Simulation summary

r2SCAN predicts that Ta4OsSi3 (I4/mcm) has a shear modulus G of 115 GPa and a modulus of elasticity in tension of 297 GPa. r2SCAN gives MgHf3Pd12 (P4/mmm) a shear modulus G of 81.2 GPa, a modulus of elasticity in tension of 211 GPa, a Poisson coefficient of 0.30, a ρ<sub>calc</sub> of 12.2 g cm⁻³, a B of 176 GPa and a universal anisotropy index (5G_V/G<sub>R</sub> + K<sub>V</sub>/K<sub>R</sub> − 6) of 0.40. r²SCAN+rVV10 predicts that BaSrRh2Si2 (P4mm) has a shear modulus G of 27.3 GPa, a modulus of elasticity in tension of 66.2 GPa, a Poisson coefficient of 0.21, a ρ<sub>calc</sub> of 5.18 g cm⁻³, a B of 28.3 GPa and a universal anisotropy index (5G_V/G<sub>R</sub> + K<sub>V</sub>/K<sub>R</sub> − 6) of 3.6. r2SCAN gives Mg2NiCu3 (R-3m) a shear modulus G of 52.2 GPa, a modulus of elasticity in tension of 136 GPa, a Poisson coefficient of 0.30, a ρ<sub>calc</sub> of 6.02 g cm⁻³, a B of 112 GPa and a universal anisotropy index (5G_V/G<sub>R</sub> + K<sub>V</sub>/K<sub>R</sub> − 6) of 0.23. r2SCAN gives Mg<sub>6</sub>TaO<sub>8</sub> (Cmme) a shear modulus G of 93 GPa and a modulus of elasticity in tension of 234 GPa. r²SCAN+U gives LiFeW2O8 (C2/c) a shear modulus G of 62.7 GPa, a modulus of elasticity in tension of 160 GPa, a Poisson coefficient of 0.28, a ρ<sub>calc</sub> of 7.11 g cm⁻³, a B of 118 GPa and a universal anisotropy index (5G_V/G<sub>R</sub> + K<sub>V</sub>/K<sub>R</sub> − 6) of 0.40. Measurements on it find a density of 7.14 g/cm³ (directly measured density). r2SCAN predicts that HfTiPdCu (P4mm) has a shear modulus G of 65.9 GPa, a modulus of elasticity in tension of 172 GPa, a Poisson coefficient of 0.31, a ρ<sub>calc</sub> of 10.2 g cm⁻³, a B of 148 GPa and a universal anisotropy index (5G_V/G<sub>R</sub> + K<sub>V</sub>/K<sub>R</sub> − 6) of 0.62. r²SCAN+rVV10 predicts that SbI (C2/m) has a shear modulus G of 8 GPa and a modulus of elasticity in tension of 20 GPa. r2SCAN gives BaRu<sub>4</sub>B<sub>4</sub> (P4<sub>2</sub>/n) a shear modulus G of 89 GPa and a modulus of elasticity in tension of 235 GPa. r2SCAN gives Sc4GaC2S (P-6m2) a shear modulus G of 70.7 GPa, a modulus of elasticity in tension of 174 GPa, a Poisson coefficient of 0.23, a ρ<sub>calc</sub> of 3.86 g cm⁻³, a B of 107 GPa and a universal anisotropy index (5G_V/G<sub>R</sub> + K<sub>V</sub>/K<sub>R</sub> − 6) of 0.22. r2SCAN gives UAsP (P4/nmm) a shear modulus G of 64.3 GPa, a modulus of elasticity in tension of 155 GPa, a Poisson coefficient of 0.21, a ρ<sub>calc</sub> of 9.22 g cm⁻³, a B of 86.4 GPa and a universal anisotropy index (5G_V/G<sub>R</sub> + K<sub>V</sub>/K<sub>R</sub> − 6) of 0.25. r²SCAN+rVV10 predicts that PBr<sub>7</sub> (Pnma) has a shear modulus G of 3.7 GPa, a modulus of elasticity in tension of 10.1 GPa, a Poisson coefficient of 0.36, a ρ<sub>calc</sub> of 3.82 g cm⁻³, a B of 10.8 GPa and a universal anisotropy index (5G_V/G<sub>R</sub> + K<sub>V</sub>/K<sub>R</sub> − 6) of 1.1. r²SCAN+U gives BaCa<sub>2</sub>CoF<sub>8</sub> (P2/m) a shear modulus G of 28.9 GPa, a modulus of elasticity in tension of 77.1 GPa, a Poisson coefficient of 0.34, a ρ<sub>calc</sub> of 4.16 g cm⁻³, a B of 76.5 GPa and a universal anisotropy index (5G_V/G<sub>R</sub> + K<sub>V</sub>/K<sub>R</sub> − 6) of 0.63. r2SCAN gives ErPdSi (Pmmn) a shear modulus G of 60 GPa and a modulus of elasticity in tension of 154 GPa. r2SCAN gives GaSe<sub>2</sub> (I4<sub>1</sub>) a shear modulus G of 10 GPa and a modulus of elasticity in tension of 25 GPa. r²SCAN+rVV10 predicts that ordered GeSe<sub>0.875</sub>S<sub>0.125</sub> (P-1) has a shear modulus G of 20.4 GPa, a modulus of elasticity in tension of 49.7 GPa, a Poisson coefficient of 0.22, a ρ<sub>calc</sub> of 5.18 g cm⁻³, a B of 25.7 GPa and a universal anisotropy index (5G_V/G<sub>R</sub> + K<sub>V</sub>/K<sub>R</sub> − 6) of 1.6. r2SCAN gives Ti4NbCN4 (P63mc) a shear modulus G of 196 GPa and a modulus of elasticity in tension of 481 GPa. r²SCAN+U predicts that Zn<sub>2</sub>Ni<sub>3</sub>O<sub>8</sub> (P6<sub>3</sub>mc) has a shear modulus G of 68.4 GPa, a modulus of elasticity in tension of 182 GPa, a Poisson coefficient of 0.33, a ρ<sub>calc</sub> of 5.74 g cm⁻³, a B of 172 GPa and a universal anisotropy index (5G_V/G<sub>R</sub> + K<sub>V</sub>/K<sub>R</sub> − 6) of 0.65. r²SCAN+U predicts that MoF<sub>3</sub> (R-3c) has a shear modulus G of 20.1 GPa, a modulus of elasticity in tension of 47.7 GPa, a Poisson coefficient of 0.19, a ρ<sub>calc</sub> of 4.48 g cm⁻³, a B of 22.2 GPa and a universal anisotropy index (5G_V/G<sub>R</sub> + K<sub>V</sub>/K<sub>R</sub> − 6) of 5.6. In experiments on MoF3 (R-3c), the density is 4.64 g/cm³. r2SCAN gives Ca<sub>2</sub>Cu<sub>4</sub>AlGe<sub>3</sub> (P-4m2) a shear modulus G of 45.1 GPa, a modulus of elasticity in tension of 115 GPa, a Poisson coefficient of 0.28, a ρ<sub>calc</sub> of 5.62 g cm⁻³, a B of 86.8 GPa and a universal anisotropy index (5G_V/G<sub>R</sub> + K<sub>V</sub>/K<sub>R</sub> − 6) of 0.35. r2SCAN predicts that Ti<sub>6</sub>CN<sub>2</sub> (P4<sub>2</sub>/mnm) has a shear modulus G of 131 GPa and a modulus of elasticity in tension of 326 GPa. r2SCAN gives fluorite-type YH<sub>2</sub> a shear modulus G of 58.3 GPa, a modulus of elasticity in tension of 142 GPa, a Poisson coefficient of 0.22, a ρ<sub>calc</sub> of 4.29 g cm⁻³, a B of 85.2 GPa and a universal anisotropy index (5G_V/G<sub>R</sub> + K<sub>V</sub>/K<sub>R</sub> − 6) of 0.48. Experiment gives YH2 (Fm-3m) a shear modulus of 56.6 GPa (polycrystal, resonant ultrasound spectroscopy), a Young's modulus of 139 GPa (polycrystal, resonant ultrasound spectroscopy), a density of 4.29 g/cm³ (fcc) and a bulk modulus of 86.4 GPa. PBEsol predicts that GdAuZn<sub>2</sub> (Cmcm) has a shear modulus G of 30 GPa and a modulus of elasticity in tension of 81 GPa. r2SCAN predicts that β-FeP<sub>4</sub> (C2/c) has a shear modulus G of 126 GPa, a modulus of elasticity in tension of 294 GPa, a Poisson coefficient of 0.17, a ρ<sub>calc</sub> of 4.12 g cm⁻³, a B of 146 GPa and a universal anisotropy index (5G_V/G<sub>R</sub> + K<sub>V</sub>/K<sub>R</sub> − 6) of 0.34. Measurements on FeP4 (monoclinic, P21/c) find a density of 4.133 g/cm³.